DFT results

| compound | symmetry | case | functional | thermodynamic driving force for aqueous decomposition at pH 7 and a potential of 1.23 V [eV per atom] | mole fraction of constituent elements other than O and H leached or evolved as gas at 1.23 V, pH 7 [%] | volume ratio of oxygen-containing solid products to the parent phase at pH 7 and 1.23 V |
|---|---|---|---|---|---|---|
| Al4CuBiAg2O12 | Immm | pH: 7 | a Pourbaix diagram (r2SCAN, with tabulated energies of ions and oxides) | 0.07 | 25 | 1.1 |